Computed values

compound & symmetry & system & functional & remark & result & lab value \\
\hline
CsNbO3 & Pbcm & - & r2SCAN meta-GGA & - & volume 21.0 Å^3/atom & CsNbO3 (P21/c): volume 18.67 Å³/atom (diffraction) \\
tetragonal Sb₂O₃ & P-42₁c & - & MS2 & - & average electron effective mass 0.37 mₑ & - \\
CuCd3Cl8 & C2/m & - & r2SCAN+rVV10 & - & net spin moment 0.00 μB/atom & - \\
triclinic Gd₂W₄O₁₅ & P-1 & (010) facet, O-terminated, with O and W beneath, from the bulk band edges & HSE06 hybrid DFT & - & surface EA 3.60 eV & - \\
rhombohedral K₂H₆GeO₆ & R-3 & - & DFT (PBEsol) & doubtful & direction-averaged hole mass m_h (harmonic mean) 4.246 mₑ & - \\
Y3Ag & Pnma & - & r2SCAN meta-GGA & - & imaginary dielectric function ε_2 (interband only) at 3 eV 7.2; imaginary dielectric function ε_2 (interband only) at 5 eV 3.6 & - \\
Sc4Ni2InGe4 & C2/m & - & r2SCAN meta-GGA & - & volume 17.3 Å^3/atom & - \\
HfTa2TiO8 & P2/m & at 7.5 GPa & r2SCAN+rVV10 & - & mean density of states in a window of roughly ±0.4 eV centred on E_F 0.329 states/eV per atom; spin polarization near E_F 67.66 %; maximum site-projected spin moment 0.879 Bohr magnetons & - \\
RbK2O(NO2) & I4cm & - & HSE06 hybrid DFT & - & theoretical band gap 1.16 eV & - \\
monoclinic Y₃IrCu₃ & C2/m & - & r2SCAN meta-GGA & - & unscreened Drude plasma energy 3.08 eV; minimum unscreened ħω_p over polarizations 2.45 eV; lowest plasmon energy 12.93 eV; negative of the ratio of the real to the imaginary part of the permittivity at 633 nm 0.22; solar absorptance α_s (opaque) 41 %; T_vis of a 10 nm film 28 % & - \\
AgPbI3 & Cmc21 & - & r2SCAN+rVV10 & - & number of 4d electrons per silver atom in filled states 9.9; occupied Ag 4d band centre relative to the VBM -2.67 eV; number of 6s electrons per lead atom in filled states 2.0; occupied Pb 6s band centre relative to the VBM -7.12 eV; number of 6p electrons per lead atom in filled states 1.6; number of 5p electrons per iodine atom in filled states 5.3 & - \\
monoclinic Na₃Nd₂TmTe₆ & C2/m & - & r2SCAN+rVV10 shifted to the HSE06 gap & 4f levels left out & theoretical absorption threshold measured from the band-gap energy 0.99 eV; lowest photon energy with direct absorption coefficient α_dir ≥ 10 μm⁻¹ 2.81 eV; direct optical absorption coefficient α at λ = 589 nm 0.00 per μm; theoretical maximum power conversion efficiency of a 0.5 μm thick solar cell from direct absorption 5.8 % & - \\
MgVPd2 & P4/mmm & - & PET-OMAD-S (machine-learned potential) & - & ΔH_f -0.39 eV/atom & - \\
orthorhombic TiOF & Pmn2₁ & - & r2SCAN meta-GGA & - & ΔH_f -3.37 eV/atom & - \\
wurtzite GaN & - & diffusion of interstitial Sb, -1 charge state & RPA+ on HSE06's orbitals & In r2SCAN a form with the displaced host atom further from the guest, or the host further rearranged, lies up to 0.3 eV below the lowest compact form; this method missed its lab check & energy barrier for diffusion within the (0 0 1) plane 2.04 eV & - \\
monoclinic Na₂BaPuBr₈ & P2/m & - & r2SCAN+rVV10 & - & μ_Pu 4.03 Bohr magnetons & - \\